Simulation summary

CuAlTeSe [I212121], electrons by HSE06 + SOC -> Seebeck coefficient S at T = 900 K and doping concentration 1e+18 cm⁻³ -436 μV/K, Seebeck coefficient S at T = 900 K and doping concentration 1e+19 cm⁻³ -245 μV/K, Seebeck coefficient S at T = 900 K and doping concentration 1e+20 cm⁻³ -105 μV/K
CsEuS2 [R-3m] by r²SCAN+rVV10 -> DOS-weighted average of E − E<sub>F</sub> over occupied S 3p states -1.50 eV
MgSnGeCl<sub>6</sub> [P4<sub>2</sub>nm, tetragonal] by r²SCAN+rVV10 -> formation enthalpy -1.4 eV atom⁻¹
double perovskite Cs<sub>2</sub>AgAuCl<sub>6</sub> [I4/mmm, tetragonal], (100) slab, 14.4 Å film by HISS+SOC -> surface ionization potential (IP) 7.4 eV
Ba<sub>4</sub>Au<sub>2</sub>O [P2<sub>1</sub>/m, monoclinic] by r2SCAN (remark: has imaginary modes; without LO-TO splitting) -> top zone-centre optical mode 291 cm^-1
BaFe<sub>4</sub>Sb<sub>2</sub>O<sub>12</sub> [I4/m, tetragonal] by HSE06 -> calculated minimum direct band gap 3.57 eV, calculated band gap with SOC 3.57 eV
CdZn<sub>2</sub>S<sub>3</sub> [Cmc2<sub>1</sub>, orthorhombic] by a hybrid's calculation of manganese's light (HSE06 ΔSCF on r²SCAN+U's structure, scaled to measurement) -> Mn²⁺ emission energy 2.203 eV
NbCoP [Pnma, orthorhombic], (010) slab, 7.1 Å film by HISS (remark: doubtful: the gap is so narrow that the bands may be crossed or inverted) -> calculated direct gap E<sub>g</sub>,dir 0.136 eV
Zr<sub>5</sub>MoZn<sub>4</sub> [P4/mmm, tetragonal] by r2SCAN -> electric field gradient V<sub>zz</sub> at Mo 8.80 ×10²¹ V/m², (V<sub>xx</sub> − V<sub>yy</sub>)/V<sub>zz</sub> at the Mo site 0.00, Mo NQCC (absolute value) 4.68 MHz, max. NQR freq. (Mo) 1.40 MHz
Al<sub>3</sub>BC<sub>3</sub> [P6<sub>3</sub>cm, hexagonal] by r²SCAN shifted to the HSE06 gap -> absorption threshold for vertical transitions at α = 1 μm⁻¹ 3.54 eV, calculated excess of the optical onset over the energy gap 0.97 eV, absorption threshold for vertical transitions at α = 10 μm⁻¹ 4.45 eV, direct optical absorption coefficient α at λ = 589 nm 0.00 per μm, ideal solar cell efficiency for a 0.5 μm thick absorber with direct absorption only 1.2 %
Ag<sub>2</sub>Ta<sub>4</sub>O<sub>11</sub> [R-3c, rhombohedral], at 300 K by r2SCAN -> lattice contribution to the thermal conductivity 1.5 W/m-K, lattice thermal conductivity without isotope scattering 1.5 W/m-K, lattice thermal conductivity at a grain size of 100 nm 1.5 W/m-K, thermal diffusivity of the lattice 0.57 mm²/s, C<sub>V</sub> 2.67 MJ/(m³ K), specific-heat-weighted anharmonic phonon linewidth in percent of frequency 7.4
In3AsSb2 [P-3m1] by OFR2 -> calculated band gap 0.0 eV
Cr2Fe3Ge2 [R3m] by r²SCAN + SOC -> net spin magnetization 0.98 T
CsRbCuAs [P2<sub>1</sub>/m, monoclinic] by r²SCAN+rVV10 -> formation enthalpy -0.4 eV atom⁻¹
Ti8Mo2NiPt [I4/mmm] by r2SCAN -> density of electronic states g(E) within roughly 0.4 eV on either side of the Fermi level 1.258 states/eV per atom
Mg2Co3P [P63/mmc] by r2SCAN -> average imaginary part of the interband relative permittivity (800–2500 nm) 34